Simulation summary

formula  space group  case  observed  functional  remark  result
Mg4S5O3  R3, no. 146  -  -  r2SCAN+D3(BJ)-ATM  -  mean electronic relative permittivity 4.952; long-wavelength refractive index (mean over directions) 2.225; birefringence (extraordinary less ordinary index) 0.146
LaMnAl6  P4/mmm  no spin  -  WC  doubtful: it includes the strain energy of another functional's geometry  energy relative to the ferromagnetic start 205.4 meV per Mn atom
AgTi2Zr2  Cmmm, no. 65  -  -  HSE06  -  volume 19.7 Å³/atom
4M-YSeF  -  Y_i center  -  r2SCAN with HSE06 band edges  -  zero phonon line (electron capture at charge +3) 1.75 eV; relaxation energy (electron capture at charge +3) 0.95 eV; emission peak if radiative (electron capture at charge +3) 0.80 eV; emission width at 300 K (electron capture at charge +3) 0.53 eV
high-temperature clinoenstatite (MgSiO3)  -  -  MgSiO3 (Pbca): electronic permittivity = 2.76 (along a, 60 K, polarised infrared reflectance); MgSiO3 (clinoenstatite): refractive index = 1.66 (at 589 nm, single value); MgSiO3 (enstatite, Pbca): size of the birefringence = 0.01 (at 589 nm)  r²SCAN  -  electronic permittivity 2.68; ionic permittivity 3.83; refractive index 1.64; birefringence 0.009; reflectance below the gap 0.058; electronic polarisability 4.61 Å³ per formula unit
Al2InP3  Cc, no. 9  -  -  HISS  -  calculated band gap 2.61 eV
MgCo2P2O8  P21/c, no. 14  at 600 K  -  r2SCAN+U  -  frequency below which heat is carried (50%) 69 cm-1; frequency below which heat is carried (90%) 203 cm-1
AgTe3  R-3m, no. 166  wavelength: 633, thickness: 10  -  r2SCAN+rVV10, from the optical spectrum  -  plasma energy of the free electrons 6.70 eV
AmY3S6  P21/m, no. 11  -  -  r2SCAN shifted to the HSE06 gap  -  calculated onset above band gap 0.00 eV; onset of direct absorption at 10 per μm 1.27 eV; direct absorption at 589 nm 5.6 per μm; efficiency of an ideal solar cell 0.5 μm thick by direct absorption 33.1 %
KSrI3  Cmcm  -  -  PBEsol  -  lowest optical phonon at the zone centre (negative if imaginary) 20.34 cm⁻¹; mean electronic relative permittivity 3.515; long-wavelength refractive index (mean over directions) 1.875
MgRb2At4  I4/mmm, no. 139  -  -  r2SCAN+SOC  -  valence spin splitting 0.00 meV; valence spin splitting coefficient α 0.00 eV Å; conduction spin splitting 0.00 meV; conduction spin splitting coefficient α 0.00 eV Å
LuB2 on AlGaN2(000-1)  -  -  -  r2SCAN with HSE06 band edges  this method failed its lab check  hole barrier 4.32 eV
(110) L12 Al3Li surface  -  half a plane of LiAl termination above 2 Al  -  r²SCAN  -  outer atoms move out from slab middle (Li) 0.15 Å; outer atoms move out from slab middle (Al) -0.11 Å
AgCaN  I4/mmm, no. 139  V_N (q = 0) center, N-rich  -  r²SCAN  -  defect formation energy 0.81 eV
α-BiMn  -  -  -  r²SCAN  -  colour CIELAB (L*) 76; colour CIELAB (a*) -3; colour CIELAB (b*) -2; colour CIELAB (C*) 3
VTaO5  P21/c, no. 14  -  -  r2SCAN with HSE06 band edges  only lower bounds  n type limit below conduction band -0.25 eV
LiFe3Ni12  P4/mmm  -  -  r²SCAN  -  bulk modulus 189 GPa
Cd2Yb3Li  P-3m1, no. 164  -  -  r²SCAN  -  electrons per atom (filled shells, Yb 5d) 2.0; band centre from the Fermi level (filled shells, Yb 5d) -1.69 eV; electrons per atom (filled shells, Yb 4f) 13.8; band centre from the Fermi level (filled shells, Yb 4f) -0.35 eV; electrons per atom (filled shells, Cd 4d) 9.9; band centre from the Fermi level (filled shells, Cd 4d) -8.94 eV
PtIr3Sc4  P4/mmm, no. 123  -  -  r²SCAN  -  resistivity times mean free path along worst axis 28.1 ×10⁻¹⁶ Ω m²
Tl3Ag5  C2/m, no. 12  -  -  r²SCAN  doubtful: the cells may differ in a second way, such as a distortion that only some of them made, so their differences needn't come from the stated change  volume 21.2 Å³/atom
Ag2Mg2Sc  Cmmm, no. 65  -  -  r²SCAN  -  field gradient Vzz (Sc) -0.35 ×10²¹ V/m²; field gradient's asymmetry (Sc) 0.63; quadrupole coupling size (Sc) 1.88 MHz; highest NQR line (Sc) 0.385 MHz; field gradient Vzz (Mg) 0.41 ×10²¹ V/m²; field gradient's asymmetry (Mg) 0.63
AlInCu2Se4  I-42m, no. 121  at 300 K  -  r²SCAN  -  cubic forces at classical thermal displacements percent of harmonic 21; four phonon percent of heat carrying phonons scattering 17; tunnelling percent of conductivity 2
beta-GaS  P63/mmc, no. 194  -  smallest direct gap = 2.8 eV (298 K, approximate one-photon absorption edge)  evGW0 from r2SCAN  -  least direct gap by evGW0 3.25 eV
Fe2Si  P4/mmm  -  -  r²SCAN  -  elastic constant (C11) 347 GPa; elastic constant (C12) 160 GPa; elastic constant (C13) 174 GPa; elastic constant (C33) 357 GPa; elastic constant (C44) 130 GPa; elastic constant (C66) 138 GPa